Simulation summary

Q: What does HSE give for Ba2PtO3 (space group Immm)?
A: The total magnetic moment per atom is 0.0 μB/atom.

Q: What does r2SCAN+rVV10 give for NiCr2S2Cl4 (space group P-1) (remark: the magnetic order is undecided)?
A: The total magnetic moment per atom is 0.4 μB/atom.

Q: What does r²SCAN give for NbLiSe2 (space group P31m)?
A: The theoretical E_gap is 0.7 eV.

Task: estimate the PBE bands corrected to HSE06 with PBE electron-phonon scattering, in energy-diffusion and device equations result for SiC (4H polytype, thickness 10 µm, dopant density 1E+16 cm-3).
Answer: BV 1020 V

Q: What does the RPA on the volume (on PBEsol's orbitals) give for calcium magnesium nitride (space group P-3m1)?
A: The volume in the random-phase approximation is 13.22 Å³/atom.

Q: What does r2SCAN+rVV10 give for Sc2HgLi2Te5 (space group R3m)?
A: The density ρ is 5.29 g/cm3 and the crystal binding energy relative to isolated atoms is 3.57 eV per atom.

Task: estimate the r²SCAN result for barium copper sulfur fluoride (space group P4/nmm).
Answer: atomic volume 19 Å³/atom

Task: estimate the r²SCAN result for CuNi2Sb (space group Fm-3m).
Answer: density ρ 9.66 g/cm3, formation energy ΔEcp relative to the most competing phases 72 meV per atom, crystal binding energy relative to isolated atoms 3.97 eV per atom and electronic density of states at the Fermi level N(EF) 0.46 per eV per atom

Q: What does PBE+D3(BJ) give for a sheet of Sb2SSeTe (space group R3m) (1-layer-thick film)?
A: The cleavage energy Ecl is 0.5 J/m².

Task: estimate the HSE result for BaAgN (space group P4_2/mmc).
Answer: theoretical lowest direct bandgap 0.25 eV and density ρ 6.44 g/cm3

Task: estimate the r²SCAN result for WKRbO4 (space group Cmcm) (remark: without LO-TO splitting).
Answer: highest Γ-point phonon frequency 944 cm⁻¹

In experiments on BaSe (Fm-3m) at ambient pressure, the volume is 35.94 Å³/atom (diffraction).
Q: What does TPSS give for rock-salt barium selenide (space group Fm-3m) (external pressure of 1 GPa)?
A: The atomic volume is 36 Å³/atom.

Experiment gives In2O3 (cubic, Ia-3) an electron mass of 0.3 m_e.
Q: What does r²SCAN give for corundum-type indium oxide?
A: The effective mass of electrons is 0.19 m_0.

Task: estimate the DFT-LDA result for Ag2La (space group P6/mmm).
Answer: softest optical mode frequency at q = 0 (negative if unstable) 76.20 cm⁻¹

In experiments on CuBiSeO (P4/nmm), the band gap is 0.8 eV (ZrCuSiAs type).
Q: What does PW91 give for CuBiSeO (space group P4/nmm)?
A: The theoretical E_gap is 0.4 eV.

Task: estimate the HSE result for TmNaRb2Cl6 (space group Fm-3m) (remark: 4f levels left out).
Answer: theoretical lowest direct bandgap 6.57 eV

Q: What does r²SCAN give for IrLiSe2 (space group P-3m1)?
A: The total magnetic moment per atom is 0.0 μB/atom.

Task: estimate the PBEsol+Gutzwiller result for OsRe3V3Si (space group R-3m).
Answer: quasiparticle mass renormalisation m*/m_DFT within the Gutzwiller approximation (GA) 1.05, γ per f.u. (Gutzwiller) 6.6 mJ/(mol K²) and single-component local moment m_rms of the most magnetic site within the Gutzwiller approximation (GA) 1.70 Bohr magnetons

Q: What does HSE give for Sn3PbSrCs2 (space group P2_1/m)?
A: The theoretical lowest direct bandgap is 1.44 eV.

Q: What does r²SCAN give for HgHF13As2 (space group P2_1/c)?
A: The density ρ is 4.27 g/cm3, the formation energy ΔEcp relative to the most competing phases is -12 meV per atom and the crystal binding energy relative to isolated atoms is 3.27 eV per atom.

Q: What does PET-OMAD-S (machine-learned potential) give for LaGeSi (space group P63/mmc)?
A: The softest optical mode frequency at q = 0 (negative if unstable) is 72.13 cm⁻¹.

Task: estimate the SCAN result for NiTa3 (space group Pm-3m) (keeping the Mo3Ni lattice).
Answer: total magnetic moment per atom 0.0 μB/atom

Q: What does PBE force theorem give for Mn2BaN2 (space group I4/mmm) (transition: Néel)?
A: The Weiss constant θ from force-theorem Jij is -3321 K, the width of the magnon spectrum from force-theorem calculations is 325 meV and the speed of spin waves within the force-theorem approach is 77.5 km/s.

Task: estimate the r2SCAN+rVV10 result for Sn2InLiSe4 (space group C2/m).
Answer: density ρ 5.70 g/cm3, formation energy ΔEcp relative to the most competing phases 66 meV per atom and crystal binding energy relative to isolated atoms 3.44 eV per atom

Q: What does HSE give for Lu3NS3 (space group R3c)?
A: The theoretical lowest direct bandgap is 3.41 eV.

Q: What does r2SCAN+rVV10 give for Pb2La2SrAs4 (space group P-3m1)?
A: The density ρ is 6.65 g/cm3, the formation energy ΔEcp relative to the most competing phases is 50 meV per atom, the crystal binding energy relative to isolated atoms is 4.34 eV per atom and the electronic density of states at the Fermi level N(EF) is 0.01 per eV per atom.

Task: estimate the PET-OMAD, anharmonic (SCPH), static frequency at 300 K, on a structure that the potential relaxed and DFT didn't result for BeLiAs (space group P4/nmm) (temperature: 300).
Answer: static SCPH frequency of the lowest zone-center optical mode at 300 K using an MLIP 112 cm⁻¹

Q: What does r2SCAN+rVV10 give for Na2O2 (space group P6/m)?
A: The total magnetic moment per atom is 0.0 μB/atom.

Task: estimate the r2SCAN+rVV10, fully quasi-harmonic result for Sn3Zn2Sr4N8 (space group P-3m1).
Answer: αV/3 at 300 K (r2SCAN, full QHA) 10.3 ppm/K

Q: What does HSE give for marcasite-type RuTe2 (space group Pnnm)?
A: The theoretical lowest direct bandgap is 1.71 eV.

Q: What does r²SCAN give for PaP3 (space group C2/m)?
A: The density ρ is 7.02 g/cm3, the formation energy ΔEcp relative to the most competing phases is 136 meV per atom, the crystal binding energy relative to isolated atoms is 4.87 eV per atom and the electronic density of states at the Fermi level N(EF) is 0.60 per eV per atom.

Task: estimate the r²SCAN result for MoWN2 (space group P-6m2).
Answer: softest optical mode frequency at q = 0 (negative if unstable) 117.2 cm⁻¹